DFT results

1. KV(SO4)2 in C2/m, #12, (100) slab, top layer O, then O, from the bulk band edges: r2SCAN+U surface EA 5.8 eV
2. C20H26MnN4O12S2 in P-1, (011) surface, ending in H over H2O and 2 O: r2SCAN+rVV10 μ_loc (topmost Mn atoms) 4.19 μ_B
3. Hf2ZrInC in P4/mmm: DFT-r2SCAN unscreened free-electron (Drude) plasma energy 3.38 eV, lowest bare plasma energy over all polarisations 3.24 eV, lowest plasmon energy 9.24 eV, solar absorptance αs (opaque) 52 %, VLT (10 nm film) 24 %, bandwidth of hyperbolic dispersion 0.00 eV
4. half-Heusler ScNiBi in F-43m, #216, self-trapped hole polaron: DFT-r2SCAN (remark: no self-trapped carrier was found) E_trap 0.00 eV
5. Cu(001) on N-ended Ta2N(11−21) (ε-Fe2N structure): r2SCAN+rVV10 work of separation (WoS) 2.27 J/m2, interfacial work of adhesion (bounded above by 2γ of the metal) 2.27 J/m2, equilibrium contact angle 82.9 deg, interfacial spacing d 1.50 Å
6. P63/mmc Sm(0001) on Cmce BaSiN2(010): r2SCAN+rVV10 minimum interfacial distance 2.58 Å, potential step due to the interface dipole 3.46 eV
7. Cs2RuCl4F2 in I4/mmm, #139: r2SCAN+SOC magnetocrystalline anisotropy constant -3.65 MJ/m³, magnetocrystalline energy -5.6 meV per magnetic atom
8. FePtCu in Imm2, #44, neutral iron-on-copper antisite, supercell size: 27 atoms, reference: pure elements: DFT-PBEsol E_f 0.3 eV
9. AsSeI in P2_1/c, #14, p-type conduction: HSE06+SOC Seebeck coefficient S at T = 600 K and doping concentration 1e+18 cm⁻³ 721 μV/K, Seebeck coefficient S at T = 600 K and doping concentration 1e+19 cm⁻³ 523 μV/K, Seebeck coefficient S at T = 600 K and doping concentration 1e+20 cm⁻³ 324 μV/K, Seebeck coefficient S at T = 600 K and doping concentration 1e+21 cm⁻³ 122 μV/K
10. Ba2Cu2F7 in P-1, #2: r2SCAN+U formation energy relative to the convex hull 147 meV/atom, calculated density 4.74 g/cm³
11. Ta3Pd2 in I4/mmm, #139: PET-MAD-S 1.6 (machine-learned potential) ΔHf -0.3 eV/atom
12. Zn2MnTa2O8 in C2/c, #15: r2SCAN+U electron effective mass along a direction 14° from [001] 2.3 m0, electron effective mass m* along a direction tilted 14° from the reciprocal axis a* 7.2 m0, b-axis electron effective mass 14 m0
13. Y3PtZn3Ge2 in P-62m: DFT-r2SCAN bulk modulus B 92 GPa
14. ordered BeSn0.5Ge0.5As2 in P222_1, #17: r2SCAN+rVV10 ΔHf -0.2 eV/atom
15. GeBrF3 in Cmc2_1, #36, P = 3 GPa: rVV10 (remark: doubtful) hole effective mass mh* harmonically averaged over directions 1.727 m0
16. La4TaN5 in I4, #79: DFT-r2SCAN absorption cross section per unit volume of a small sphere in water from 400 to 700 nm 8.1 μm²/μm³, absorption cross section per unit volume of a small sphere in water from 700 to 1350 nm 19 μm²/μm³
17. BaCaGaGeN in P2_1/m, #11: DFT-r2SCAN ε2^inter(3 eV) 11, ε2^inter(5 eV) 7.5
18. Na3Mg2SbSe6 in C2/m: DFT-HSE06 calculated E_gap 1.1 eV
19. MnRh2O4 in Fd-3m, #227: r2SCAN+U average spin moment per Mn atom including induced moments 5 μ_B
20. ordered Hf0.5Ti1.5SiC3 in P3m1, #156, under biaxial strain of -1.5% in the (0001) plane: DFT-r2SCAN frequency of the lowest Γ-point optical mode (negative values denote imaginary frequencies) 21.78 cm-1
21. Y6WO12 in R-3, #148, -2.4% [0001] uniaxial strain: DFT-HSE06 cell volume per atom 13 Å³/atom; vs observed: unstrained Y6WO12 (R-3): volume 13.45 Å³/atom (diffraction)
22. CaMnGe3 in P6_3/mmc, #194: DFT-r2SCAN D(EF) 0.23 per eV per atom
23. amorphous Si67La20Zr13 oxynitride with 35% N: r2SCAN+rVV10 (remark: a learned potential made the glass) high-frequency dielectric constant 3.63, ε_static 12.8
24. junction between β-In0.25Ga1.75O3 and β-Al1.25In0.5Ga0.25O3 on β-Ga2O3(010): a dielectric-dependent hybrid+SOC conduction band step from β-In0.25Ga1.75O3 to β-Al1.25In0.5Ga0.25O3 0.631 eV, calculated band gap Eg of β-In0.25Ga1.75O3 4.846 eV, calculated band gap Eg of β-Al1.25In0.5Ga0.25O3 5.590 eV
25. Y12Pd5In in Immm, #71: DFT-r2SCAN ΔHf -0.6 eV/atom
26. alpha-Na2MgPb, p-type conduction: HSE06+SOC Seebeck coefficient S at T = 900 K and doping concentration 1e+18 cm⁻³ -24 μV/K, Seebeck coefficient S at T = 900 K and doping concentration 1e+19 cm⁻³ -21 μV/K, Seebeck coefficient S at T = 900 K and doping concentration 1e+21 cm⁻³ 55 μV/K
27. pyrite-type ruthenium diselenide, selenium-site oxygen: r2SCAN with HSE06 band edges (remark: further charges may be stable) (4+/3+) transition level above the valence band 0.14 eV, (4+/3+) transition level below the conduction band 1.11 eV, (3+/0) transition level above the valence band 0.38 eV, (3+/0) transition level below the conduction band 0.88 eV
28. KPd2O3 in R-3m, #166, electrons in the conduction band: r2SCAN+SOC (remark: The undoped crystal's own electrons and holes change the coefficient by 10 μV/K or more up to 10¹⁹ per cm³ at 600 K and up to 10²⁰ at 900 K, and the second set's often at heavier doping and lower temperature too. Those values, of which some even have their sign reversed, hang on the gap, and on giving electrons and holes the same relaxation time. r2SCAN usually makes a gap too narrow. HSE06 gives these bands a gap of 1.71 eV) maximum power factor divided by relaxation time at 300 K 19 ×10¹⁰ W/(m K² s), maximum power factor divided by relaxation time at 600 K 23 ×10¹⁰ W/(m K² s), maximum power factor divided by relaxation time at 900 K 21 ×10¹⁰ W/(m K² s)
29. triclinic In4Sn3O12(001) deposited on orthorhombic BaBr2(001): r2SCAN+rVV10 work of interfacial separation 0.82 J/m2, minimum interfacial distance 2.59 Å, potential step due to the interface dipole 0.90 eV
30. Hf2WAlGa2 in C2/m: DFT (LDA) density of states within about 0.4 eV of the Fermi energy 0.583 states/eV per atom
31. Y3PTe2 in C2/m, (001) surface, ending in half a plane of Te over 3 Y: r2SCAN+rVV10 E_vac − EF 4.5 eV
32. Ba0.5Sr0.5ZrO3/KNbO3 on PrScO3(001): a dielectric-dependent hybrid+SOC valence band step from KNbO3 to Ba0.5Sr0.5ZrO3 -0.501 eV, calculated band gap Eg of Ba0.5Sr0.5ZrO3 5.599 eV, calculated band gap Eg of KNbO3 2.821 eV